We ran r²SCAN with HSE06 band edges on Pt2Si on InAs(001) (remark: this method failed a lab check: a barrier's change between two contacts on one III–V crystal; this method failed a lab check: a barrier's change between two nitrides or other such compounds on Si or Ge) and found that its electron Schottky barrier is -0.20 eV and its hole Schottky barrier is 0.45 eV.
When CdAg2TiS4 (I-4) is calculated with r2SCAN meta-GGA, the softest optical mode frequency at q = 0 (negative if unstable) is 31.67 cm⁻¹, the relative permittivity ε_r (electronic contribution, averaged over directions) is 7.194 and the static refractive index n(0) averaged over directions is 2.682.
We ran PET-OMat-S (machine-learned potential) on the point defect Cd(Ag) (site 2 of 2) in tetragonal Ag2 As1 Mg1 S4 (I4̄) (1/8 substitution) and found that its substitutional energy is -1.0 eV.
When n-type carriers in tetragonal As1 Ca4 O1 P1 (I4mm) is calculated with r²SCAN with spin–orbit coupling, the largest ratio of power factor to scattering time at 300 K is 2.9 ×10¹⁰ W/(m K² s), the largest ratio of power factor to scattering time at 600 K is 7.8 ×10¹⁰ W/(m K² s) and the largest ratio of power factor to scattering time at 900 K is 14 ×10¹⁰ W/(m K² s).
We ran r2SCAN meta-GGA on beta-Si3N4 (P63/m) and found that its elastic stiffness C11 is 438 GPa, its elastic stiffness C12 is 198 GPa, its elastic stiffness C13 is 113 GPa, its elastic stiffness C33 is 570 GPa and its elastic stiffness C44 is 109 GPa. Experimentally, it has a C11 of 433 GPa (β, single crystal), a C12 of 195 GPa (single crystal, Brillouin scattering), a C13 of 120 GPa (β), a C33 of 600 GPa (β) and a C44 of 124 GPa (β, whiskers).
We ran r2SCAN meta-GGA on trigonal As1 Ga1 H1 K1 (P3m1) and found that its V_zz at the K nucleus is -0.068 ×10²¹ V/m², its asymmetry parameter of the electric field gradient at K is 0.00, its modulus of the potassium nuclear quadrupole coupling e²Qq/h is 0.099 MHz, its highest K NQR frequency is 0.050 MHz, its V_zz at the Ga nucleus is -2.94 ×10²¹ V/m² and its asymmetry parameter of the electric field gradient at Ga is 0.00.
When hexagonal C1 Hf1 S1 Zr1 (P6₃mc) is calculated with r2SCAN meta-GGA, the modulus of rigidity is 126 GPa, the Young modulus is 306 GPa, the Poisson ratio (ν) is 0.21, the ρ is 8.58 g cm⁻³, the bulk modulus under hydrostatic loading is 178 GPa and the A^U is 0.07.
When tetragonal Ru1 Sb2 Sr1 (100) (P4/nmm) (film thickness 6.5 Å) is calculated with r²SCAN+D3(BJ)-ATM, the E_surf is 1.1 J/m².
We ran HSE06 hybrid DFT on trigonal Br6 In1 Pb1 Y1 (P3̄1c) and found that its theoretical band gap is 3.8 eV.
When holes in trigonal Ba3 S2 Se1 (P3̄m1) is calculated with r²SCAN with spin–orbit coupling, the thermoelectric power (TEP) at 900 K with doping of 1e+18 per cubic centimetre is 768 uV/K, the thermoelectric power (TEP) at 900 K with doping of 1e+19 per cubic centimetre is 569 uV/K, the thermoelectric power (TEP) at 900 K with doping of 1e+20 per cubic centimetre is 373 uV/K and the thermoelectric power (TEP) at 900 K with doping of 1e+21 per cubic centimetre is 189 uV/K.
When tetragonal Au3 Ti4 V1 (P4/mmm) is calculated with r2SCAN meta-GGA, the imaginary dielectric function ε_2 (interband only) at 3 eV is 14 and the imaginary dielectric function ε_2 (interband only) at 5 eV is 8.0.
We ran HSE06 hybrid DFT on K2ThNpO6 (Fm-3m) and found that its theoretical band gap is 3.9 eV.
When Y3Zn3Ge (Imm2) is calculated with r2SCAN meta-GGA, the mean-field transition temperature T_MF is 156 K and the asymptotic Curie temperature is 151 K.
We ran PBE0 on monoclinic Cd3 S2 Sb3 Sc3 Se1 (Cm) and found that its V/N is 31 Å³/atom.
When orthorhombic O5 Pd1 Si2 (Pnma) is calculated with HSE06 hybrid DFT, the theoretical band gap is 3.1 eV.
We ran DFT-LDA on tetragonal Cu1 Ni6 Os1 (P4/mmm) and found that its D(E) averaged from about 0.2 eV below to about 0.2 eV above E_F is 1.266 states/eV per atom.
We ran r2SCAN meta-GGA on the As(N)-V(Ga) associate in wurtzite GaN (P6₃mc) (remark: As_N–v_Ga can rearrange into a lower defect) and found that its (−2/−1) defect level above the top of the valence band is 1.98 eV and its (−3/−2) defect level above the top of the valence band is 2.56 eV.
When northupite (Na₃Mg(CO₃)₂Cl) is calculated with r2SCAN meta-GGA, the nearest-neighbour bond length d(C–O) is 1.28 Å, the nearest-neighbour bond length d(Mg–O) is 2.07 Å, the nearest-neighbour bond length d(Na–O) is 2.38 Å and the nearest-neighbour bond length d(Na–Cl) is 2.86 Å.
We ran r²SCAN+rVV10 with HSE06 band edges on the CuAu (101)/bixbyite-structured Sc₂O₃ (110) interface and found that its electron Schottky barrier is 2.71 eV.
When monoclinic Cr1 Mg1 O12 P4 (C2/c) is calculated with derived from the RPA on the spins' coupling (on r²SCAN+U's orbitals) (remark: too small to rank the orders), the ΔE_RPA = E(FM) − E(lowest antiparallel order) is 0.0 meV per magnetic atom.
We ran HSE06 hybrid DFT on tetragonal Li6 Mg1 O4 (P4₂/nmc) and found that its theoretical band gap is 6.3 eV.
When tetragonal Ag1 La3 Mg2 (P4/mmm) is calculated with r2SCAN meta-GGA, the ε′(633 nm) is -7.0 and the imaginary part of the relative permittivity at 633 nm is 15.
We ran r²SCAN+D4 on MgP2O6 (P-31m) and found that its V/N is 9 Å³/atom.
When AgAuSe2 (C2/m) is calculated with r2SCAN meta-GGA, the theoretical band gap is 0.0 eV.